When PbSnSeTe [R3m] is calculated with PBEsol, the minimum optical phonon frequency ω_min at the Γ point (imaginary modes negative) is 40.04 cm^-1, the Tr(κL)/3 at 300 K is 1.274 W/m-K, the κph(300 K) perpendicular to the c axis is 1.272 W/m-K, the c-axis phonon thermal conductivity κph at T = 300 K is 1.278 W/m-K and the isotopically pure lattice thermal conductivity κ_pure at 300 K, averaged over x, y and z is 1.278 W/m-K. In the lab, PbSnSeTe (alloy, Fm-3m) shows a thermal conductivity of 0.55 W/(m K) (295 K, less the electrons' part, laser flash).
When Li5PSe [P4/mmm] (on the lattice of Li5PS) is calculated with r2SCAN, the minimum optical phonon frequency ω_min at the Γ point (imaginary modes negative) is 141.3 cm^-1, the direction-averaged optical dielectric constant is 5.457, the directionally averaged long-wavelength refractive index is 2.336 and the birefringence n∥ − n⊥ relative to the optic axis is 0.001.
We ran EAM (force field) on the Ti-Ag compound TiAg3 [P63/mmc] (+1% biaxial strain in the (0001) plane) and found that its minimum optical phonon frequency ω_min at the Γ point (imaginary modes negative) is 66.89 cm^-1.
When AgNCO [R-3] (at 4 GPa) is calculated with PBEsol, the minimum optical phonon frequency ω_min at the Γ point (imaginary modes negative) is 18.91 cm^-1, the direction-averaged optical dielectric constant is 4.309, the directionally averaged long-wavelength refractive index is 2.076 and the birefringence n∥ − n⊥ relative to the optic axis is 0.451.
We ran r2SCAN on pyrite-type GeN2 [Pa-3] (at 5 GPa) and found that its minimum optical phonon frequency ω_min at the Γ point (imaginary modes negative) is 230.8 cm^-1, its direction-averaged optical dielectric constant is 6.547, its directionally averaged long-wavelength refractive index is 2.559 and its birefringence n∥ − n⊥ relative to the optic axis is 0.000.
When HfGe2 [Cmcm] (-0.75% biaxial strain in the (001) plane) is calculated with PET-MAD-S 1.6 (machine-learned potential), the minimum optical phonon frequency ω_min at the Γ point (imaginary modes negative) is 76.91 cm^-1.
We ran HSE12s+SOC on cubic perovskite BaMoO3 (-1% uniaxial strain along [111]) and found that its minimum optical phonon frequency ω_min at the Γ point (imaginary modes negative) is 147.1 cm^-1.
We ran GFN1-xTB (tight binding) on InGa2P2As [I-4m2] and found that its minimum optical phonon frequency ω_min at the Γ point (imaginary modes negative) is 61.68 cm^-1.
We ran LDA on the calcium aluminum arsenide CaAl2As2 [R-3m] and found that its minimum optical phonon frequency ω_min at the Γ point (imaginary modes negative) is 90.81 cm^-1.
We ran PBEsol on the magnesium silver fluoride MgAgF4 [I4/mcm] and found that its minimum optical phonon frequency ω_min at the Γ point (imaginary modes negative) is -28.74 cm^-1.
When Zn2SiO4 [I-42d] is calculated with PBEsol, the minimum optical phonon frequency ω_min at the Γ point (imaginary modes negative) is 101.2 cm^-1, the direction-averaged optical dielectric constant is 3.506, the directionally averaged long-wavelength refractive index is 1.873 and the birefringence n∥ − n⊥ relative to the optic axis is -0.024. Measurements on Zn2SiO4 (willemite) find a refractive index of 1.691 (natural mineral). Measurements on Zn2SiO4 (willemite, R-3) find a size of the birefringence of 0.03 (at 589 nm).
We ran PBEsol on the Ir-Pt-Al compound IrPtAl2 [Cmme] and found that its minimum optical phonon frequency ω_min at the Γ point (imaginary modes negative) is 35.28 cm^-1, its electron-phonon coupling constant λ is 0.448 and its mean free path of electrons at 300 K is 6.163 nm.
When the lanthanum scandium zirconium phosphide La2ScZrP4 [P2/m] is calculated with PBEsol, the minimum optical phonon frequency ω_min at the Γ point (imaginary modes negative) is 95.79 cm^-1, the electron-phonon coupling constant λ is 0.213 and the mean free path of electrons at 300 K is 12.52 nm.
When Sb2SSeTe [C2/m] is calculated with r2SCAN+D3(BJ), the minimum optical phonon frequency ω_min at the Γ point (imaginary modes negative) is 44.82 cm^-1.
When Mo2SSe2Te [Pm] (+2% biaxial strain in the (001) plane) is calculated with SevenNet-l3i5+D3(BJ) (machine-learned potential), the minimum optical phonon frequency ω_min at the Γ point (imaginary modes negative) is 79.13 cm^-1.
When ZnN6 [P21/c] (+1.5% biaxial strain in the (100) plane, other dimensions held) is calculated with rVV10, the minimum optical phonon frequency ω_min at the Γ point (imaginary modes negative) is 27.74 cm^-1.
When the lithium silver silicide LiAg2Si [Fm-3m] is calculated with WC, the minimum optical phonon frequency ω_min at the Γ point (imaginary modes negative) is 107.0 cm^-1.
We ran SevenNet-l3i5 (machine-learned potential) on Pb4CoCuAg2N2 [I4/mmm] and found that its minimum optical phonon frequency ω_min at the Γ point (imaginary modes negative) is -76.15 cm^-1.
When the Ag-In-Sn compound AgInSn2 [P4/mmm] (+4.5% shear strain between [100] and [001]) is calculated with HISS, the minimum optical phonon frequency ω_min at the Γ point (imaginary modes negative) is 23.15 cm^-1.
We ran r2SCAN+D3(BJ) on cuprous selenide (Cu2Se) [C2/m] and found that its minimum optical phonon frequency ω_min at the Γ point (imaginary modes negative) is 64.59 cm^-1.
We ran PBEsol on Ti5Ir4Al [P4/mmm] and found that its minimum optical phonon frequency ω_min at the Γ point (imaginary modes negative) is 56.32 cm^-1.
When PbGeS2O8 [R-3m] is calculated with MACE-MPA-0 (machine-learned potential), the minimum optical phonon frequency ω_min at the Γ point (imaginary modes negative) is -73.32 cm^-1.
When LiGaSeS [I212121] is calculated with HSEsol, the minimum optical phonon frequency ω_min at the Γ point (imaginary modes negative) is 88.85 cm^-1.
When strontium dioxide (SrO2) [C2/c] (-1.5% biaxial strain in the (001) plane) is calculated with PBEsol, the minimum optical phonon frequency ω_min at the Γ point (imaginary modes negative) is 106.8 cm^-1, the Tr(κL)/3 at 300 K is 4.167 W/m-K and the isotopically pure lattice thermal conductivity κ_pure at 300 K, averaged over x, y and z is 4.173 W/m-K.
We ran MACE-MPA-0 (machine-learned potential) on the Ta-W-Ni compound Ta2WNi [P4/mmm] and found that its minimum optical phonon frequency ω_min at the Γ point (imaginary modes negative) is 79.70 cm^-1.
We ran PBEsol on the gallium aluminum nitride GaAl2N3 [Immm] (at 4 GPa) and found that its minimum optical phonon frequency ω_min at the Γ point (imaginary modes negative) is 199.6 cm^-1, its Tr(κL)/3 at 300 K is 29.30 W/m-K and its isotopically pure lattice thermal conductivity κ_pure at 300 K, averaged over x, y and z is 29.52 W/m-K.
When the Rh-Ag-Zn compound Rh2AgZn3 [Cmmm] is calculated with SevenNet-l3i5 (machine-learned potential), the minimum optical phonon frequency ω_min at the Γ point (imaginary modes negative) is 64.83 cm^-1.
When the Ti-Cu-Zn-Al compound TiCuZnAl [Pmmm] (on the lattice of TiAuZnAl) is calculated with LDA, the minimum optical phonon frequency ω_min at the Γ point (imaginary modes negative) is 120.4 cm^-1.
When PtB2O4 [C2/c] is calculated with SevenNet-l3i5 (machine-learned potential), the minimum optical phonon frequency ω_min at the Γ point (imaginary modes negative) is 40.95 cm^-1.
When TiTa2Nb5 [I4/mmm] is calculated with PBEsol, the minimum optical phonon frequency ω_min at the Γ point (imaginary modes negative) is 96.28 cm^-1, the phonon contribution to the basal-plane electrical resistivity at 300 K is 25.88 μΩ·cm, the ρph(300 K) along c is 26.31 μΩ·cm, the electron-phonon coupling constant λ is 1.244 and the mean free path of electrons at 300 K is 2.103 nm.
We ran vdW-DF2 on SiBr4 [I-42m] (at 4 GPa) and found that its minimum optical phonon frequency ω_min at the Γ point (imaginary modes negative) is 71.90 cm^-1.
We ran r2SCAN on Al3P2As [I-4m2] (+1.5% biaxial strain in the (001) plane) and found that its minimum optical phonon frequency ω_min at the Γ point (imaginary modes negative) is 119.1 cm^-1, its Tr(κL)/3 at 300 K is 53.36 W/m-K, its κph(300 K) perpendicular to the c axis is 61.98 W/m-K and its isotopically pure lattice thermal conductivity κ_pure at 300 K, averaged over x, y and z is 53.36 W/m-K.